First-principles data

With r2SCAN, we obtain for BaNd2ZnO5 (space group I4/mcm, tetragonal) (evaluated at temperature T = 600 K) a lattice thermal conductivity of 1.8 W/(m K), an isotopically pure lattice thermal conductivity of 1.8 W/(m K), a lattice thermal conductivity in 100 nm grains of 1.6 W/(m K), a lattice thermal diffusivity of 0.67 mm²/s, an isochoric heat capacity of 2.69 MJ/(m³ K) and a heat capacity weighted anharmonic linewidth percent of frequency of 7.6.

With SCAN, we obtain for Au4MnTe4 (space group I-42m, tetragonal) a density of states within about 0.2 eV of the Fermi level of 0.415 states/eV per atom, a spin polarisation near the Fermi level of 19.09 % and a largest spin moment on one atom of 4.240 μB.

Calculations on CaMgP2Se6 (space group R3, rhombohedral) with r2SCAN and r2SCAN+rVV10 (remark: signs depend on the cell's orientation) yield an ions' part of the Pockels coefficient (r22) of 0.16 pm/V, an ions' part of the Pockels coefficient (r33) of -0.21 pm/V, an ions' part of the Pockels coefficient (r11) of -0.04 pm/V, an ions' part of the Pockels coefficient (r41) of 0.06 pm/V, an ions' part of the Pockels coefficient (r13) of 0.02 pm/V and an ions' part of the Pockels coefficient (r51) of 0.00 pm/V.

With PBEsol, we obtain for Cs2RuF6 (space group Fm-3m) a largest spin moment on one atom of 1.115 μB.

With r2SCAN+rVV10, we obtain for Y6ZnTe3S2 (space group C2/m, monoclinic) an electrons per atom (filled shells, Te 5p) of 4.6, a band centre from the Fermi level (filled shells, Te 5p) of -4.11 eV, an electrons per atom (filled shells, S 3p) of 4.7 and a band centre from the Fermi level (filled shells, S 3p) of -5.26 eV.

Calculations on Er2CdS4 spinel with PBE+D3 yield a volume of 24.4 Å³/atom. Experimentally, Er2CdS4 (Fd-3m) has a volume of 24.42 Å³/atom (diffraction).

Calculations on Mn2PaF11 (space group C2/c, monoclinic) with r2SCAN+U yield a net magnetic moment of 0.00 μB/atom.

With r2SCAN, we obtain for Ti12Zn3Sn (space group Pmmm, orthorhombic) a volume of 16.5 Å³/atom.

Calculations on SrCaZnAs2 (space group Cmc21, orthorhombic) with r2SCAN+rVV10 yield a spontaneous polarisation of 17.7 μC/cm², a switching barrier upper bound of 48.0 meV/atom, a polar well depth upper bound of 48.0 meV/atom, an ideal switching field upper bound of 27.3 MV/cm and a non-polar reference's energy above the crystal of 48.0 meV/atom.

Calculations on the 193Ir Mössbauer resonance in SrIrBN (space group P4/nmm, tetragonal) with r2SCAN yield an isomer shift against Ir metal (Ir) of 0.55 mm/s.

With r2SCAN, we obtain for Ti5PdZn4 (space group Pmmm, orthorhombic) a states at the Fermi level per eV per atom of its element (Ti 3d) of 0.88, a states at the Fermi level per eV per atom of its element (Pd 4d) of 0.22 and a states at the Fermi level per eV per atom of its element (Zn 3d) of 0.016.

With r2SCAN+U, we obtain for perovskite lutetium manganite a magnetisation of 0.85 T.